Simulation summary

CeTe4Br6 (space group C2/m) by r²SCAN + SOC => bandgap (r2SCAN, SOC included) 0.81 eV
Pb4SeS3 (space group R-3m) by r²SCAN + SOC => bandgap (r2SCAN, SOC included) 0.11 eV
KBaScCl6 (space group P-31c, no. 163) by r²SCAN + SOC => bandgap (r2SCAN, SOC included) 4.45 eV
C8H8N2O4S2 (space group P-1) by r²SCAN + SOC => bandgap (r2SCAN, SOC included) 4.43 eV
Li4TiO4 (space group Cmcm, no. 63) by r²SCAN + SOC => bandgap (r2SCAN, SOC included) 5.20 eV
C14H15IO4S (space group P-1, no. 2) by r²SCAN + SOC => bandgap (r2SCAN, SOC included) 3.58 eV
Cd3Te2S (space group P3m1, no. 156) by r²SCAN + SOC => bandgap (r2SCAN, SOC included) 0.34 eV
Rb3Hg2Br5Cl2 (space group I4/mmm, no. 139) by r²SCAN + SOC => bandgap (r2SCAN, SOC included) 0.25 eV
C14H13NO6Zn (space group P-1, no. 2) by r²SCAN + SOC => bandgap (r2SCAN, SOC included) 3.28 eV
Ba2La2ZnW2O12 (space group R-3) by r²SCAN + SOC => bandgap (r2SCAN, SOC included) 3.59 eV; vs expt.: band gap = 3.75 eV (powder, diffuse reflectance)
RbGa3S5 (space group P21/c, no. 14) by r²SCAN + SOC => bandgap (r2SCAN, SOC included) 3.17 eV
PbTiO3 (space group P21/c, no. 14) by r²SCAN + SOC => bandgap (r2SCAN, SOC included) 2.35 eV
C6H5BrN2O (space group P21/c, no. 14) by r²SCAN + SOC => bandgap (r2SCAN, SOC included) 3.49 eV
RbSbCl6 (space group C2/c, no. 15) by r²SCAN + SOC => bandgap (r2SCAN, SOC included) 2.52 eV
K7O2Cl3 (space group I4/mmm, no. 139) by r²SCAN + SOC => bandgap (r2SCAN, SOC included) 1.38 eV
C9H18ClN (space group P21, no. 4) by r²SCAN + SOC => bandgap (r2SCAN, SOC included) 5.83 eV
KLi2I3 (space group P-4m2, no. 115) by r²SCAN + SOC => bandgap (r2SCAN, SOC included) 4.35 eV
Y2CuP2O (space group C2/m, no. 12) by r²SCAN + SOC => bandgap (r2SCAN, SOC included) 0.09 eV
Sb3O4F (space group Cc, no. 9) by r²SCAN + SOC => bandgap (r2SCAN, SOC included) 2.81 eV
K2NiCl6 (space group Fm-3m) by r²SCAN + SOC => bandgap (r2SCAN, SOC included) 0.56 eV
C10H8AgClN2 (space group C2/c) by r²SCAN + SOC => bandgap (r2SCAN, SOC included) 1.61 eV
NaIF4 (space group I4/mcm) by r²SCAN + SOC => bandgap (r2SCAN, SOC included) 3.11 eV
Na2BaTiSe4 (space group I-42m, no. 121) by r²SCAN + SOC => bandgap (r2SCAN, SOC included) 1.86 eV
SrHfS3 (space group R3c) by r²SCAN + SOC => bandgap (r2SCAN, SOC included) 1.70 eV